First-principles data

compound & symmetry & system & theory & remark & result & observed \\
\hline
cubic RbCdF$_3$ & - & - & GW (G0W0@r2SCAN) & - & calculated min. direct gap 8.094 eV; median of the energy distribution of optical transitions 17.99 eV & - \\
Ti8In2Sb & C2/m & - & r²SCAN & - & stiffness matrix element C$_{46}$ 11.4 GPa & - \\
orthorhombic Cd3 S2 Se1 & Fdd2 & - & G0W0@r2SCAN (with r2SCAN's spin-orbit coupling added) & - & calculated direct QP gap (G₀W₀+SOC) 2.05 eV; smallest vertical gap minus band gap by single-shot GW including spin-orbit effects 0.00 eV & - \\
cubic ordered Ba$_{0.5}$Sr$_{0.5}$Zr$_{0.5}$Ti$_{0.5}$O$_3$ & F-43m & - & r²SCAN & - & V/N 13.4 A^3/atom & - \\
SnSi6C7 & I-4m2 & - & GGA-PBEsol & doubtful & static dielectric constant κ 11.0 & - \\
Ge$_{0.938}$Mg$_{0.062}$Se & Pnma & random alloy & HSE06 & - & E$_c$(k ≈ (0, 0.38, 0)) − E$_{VBM}$ 1.53 eV; E$_c$(k ≈ (0, 0.31, 0.23)) − E$_{VBM}$ 1.63 eV & - \\
triclinic Ba1 Br8 Co2 Cs1 & P-1 & - & r2SCAN+U+rVV10 & - & E$_{hull}$ 112 meV atom⁻¹; density 4.02 g cm⁻³ & - \\
ScCo on Si(111) & - & - & r²SCAN & - & specific interface energy γ$_i$ -0.23 J m-2 & - \\
Rb2MnFeBr6 & C2/m & - & r2SCAN+U+rVV10 shifted to the HSE06 gap & - & refractive index at 589 nm for light polarized along b 1.93; refractive index at 589 nm at 56° to the c axis 1.93; refractive index at 589 nm for light polarized at 12° to a 1.96 & - \\
rhombohedral ordered MgAl$_{0.5}$In$_{1.5}$O$_4$ & R-3m & - & MACE-MPA-0 (machine-learned potential) & - & formation enthalpy -2.25 eV atom⁻¹ & - \\
hexagonal Ir1 Mn3 Sc2 & P6$_3$/mmc & - & r²SCAN & - & site-resolved magnetic moment (Sc) -0.24 Bohr magnetons; site-resolved magnetic moment (Ir) 0.09 Bohr magnetons & - \\
monoclinic O8 Pb2 Sn3 & C2/m & - & r2SCAN-L & - & formation enthalpy -1.64 eV atom⁻¹ & - \\
orthorhombic Cs2 Ga1 Li1 P2 & Ibam & - & r2SCAN+rVV10 shifted to the HSE06 gap & - & calculated absorption onset energy minus bandgap 0.30 eV; optical absorption edge at 10 μm⁻¹ (direct transitions only) 2.95 eV; coefficient of direct absorption for 589 nm light 0.042 per μm; ideal solar conversion efficiency of a 0.5 micron thick PV cell without phonon-assisted absorption 14.6 % & - \\
Ti3NbSn2 & Cmmm & - & r²SCAN & - & real part of the dielectric function at 633 nm 0.11; imaginary part of the dielectric function at 633 nm 23 & - \\
V5CrAl2 & I4/mmm & - & r²SCAN & - & plasma frequency 2.63 eV; √⟨v_F²⟩ 2.42 ×10⁵ m/s; ρλ 18.7 ×10⁻¹⁶ Ω m²; lowest Drude plasma frequency 1.60 eV; largest intraband plasma frequency 3.01 eV; ρ × λ (best axis) 14.5 ×10⁻¹⁶ Ω m² & - \\
Ruddlesden-Popper Sr2SnO4 & I4/mmm & - & DD-RSH-CAM & - & calculated min. direct gap 6.273 eV & Sr2SnO4 (Cmce): optical gap = 4.6 eV (roughly, at an unstated temperature, by optical absorption) \\
TaVPd4 & C2/m & - & r²SCAN & - & Ta–Pd nearest-neighbor distance 2.72 Å; V–Pd nearest-neighbor distance 2.72 Å & - \\
monoclinic double perovskite Sr$_2$HoTaO$_6$ & - & - & r²SCAN & - & stiffness matrix element C$_{46}$ 6.0 GPa & - \\
Sc3SiN2 & P63/mmc & - & r²SCAN & - & width of the photon-energy range with indefinite permittivity 0.00 eV; chroma in the L*a*b* color space 4; L* 74; color coordinate a* 0.00; b* value 4; lowest of the three principal plasma energies 1.61 eV & - \\
tetragonal Ba4 Pb1 Te5 & I4/mmm & - & HSE06 & - & calculated min. direct gap 1.968 eV & - \\
BeAl2O4 & Fd-3m & (100) surface & r²SCAN & - & surface energy σ 1.59 J m-2 & - \\
HfZr3CN2 & Imm2 & on the lattice of HfNb3CN2 & GGA-PBEsol & - & near-Fermi-level density of states (DOS, window half-width ≈ 0.2 eV) 0.607 states/eV per atom & - \\
tetragonal Cs4 I2 O1 & I4/mmm & - & r2SCAN+rVV10 shifted to the HSE06 gap & - & real part of the refractive index at 589 nm with the electric field perpendicular to c 1.76; c-axis refractive index at 589 nm 1.82 & - \\
Ga3AlN4 & Pm & at 600 K & r²SCAN & - & Λ$_{median}$ of heat-carrying phonons 200 nm; median group velocity of heat-carrying phonons 4.3 km/s; median relaxation time τ of the heat carriers 43 ps & - \\
Ti2Co3Ga & P-3m1 & - & r²SCAN & - & plasma frequency 2.52 eV; √⟨v_F²⟩ 3.09 ×10⁵ m/s; ρλ 25.4 ×10⁻¹⁶ Ω m²; lowest Drude plasma frequency 2.37 eV; largest intraband plasma frequency 2.79 eV; ρ × λ (best axis) 21.5 ×10⁻¹⁶ Ω m² & - \\
monoclinic ordered Ta$_{0.5}$Nb$_{0.5}$PtGa & Pm & - & r²SCAN & - & Ga 4s electron count per atom (filled states) 1.2; normalized first moment of the occupied Ga 4s projected density of states about the VBM -6.54 eV; Ga 4p electron count per atom (filled states) 2.5; normalized first moment of the occupied Ga 4p projected density of states about the VBM -2.61 eV & - \\
Ge2Cd2SeTe3 & P3m1 & - & MS-B86bl & - & near-Fermi-level density of states (DOS, window half-width ≈ 0.2 eV) 0.223 states/eV per atom & - \\
monoclinic Cl8 H2 I1 Na1 & C2/m & - & r2SCAN+rVV10 shifted to the HSE06 gap & - & static refractive index n(0) 2.07; ε$_∞$ 4.29; refractive index at a wavelength of 589 nm 2.24; birefringence in the long-wavelength limit 0.046; double refraction for 589 nm light 0.045; ν$_d$ 7.1 & - \\
tetragonal Al1 Ca1 Pt2 Sn1 & P4/nmm & - & r²SCAN & - & ε$_2$ at 3 eV excluding the intraband (Drude) term 6.2; ε$_2$ at 5 eV excluding the intraband (Drude) term 6.3 & - \\
MnCo2Ga8 & Cmmm & - & r²SCAN & the magnetic order is undecided & largest local moment 2.91 Bohr magnetons; μ_0M_s 0.00 T; abs((N_↑ − N_↓)/(N_↑ + N_↓)) at E$_F$ 0.00 %; FM stabilisation energy against the most favourable competing order -2 meV per magnetic atom & - \\
CrCuPd6 & P4/mmm & - & MACE-MPA-0 (machine-learned potential) & not the ground state & wavenumber of the lowest-lying optical phonon at the Brillouin zone centre (negative if imaginary) 68.25 cm⁻¹ & - \\
Bi2MgHfO6 & P21/c & - & r²SCAN & - & mean Bader effective charge Q$_B$ of Bi 1.92 e; mean Bader effective charge Q$_B$ of Mg 1.77 e; mean Bader effective charge Q$_B$ of Hf 2.67 e; mean Bader effective charge Q$_B$ of O -1.38 e & - \\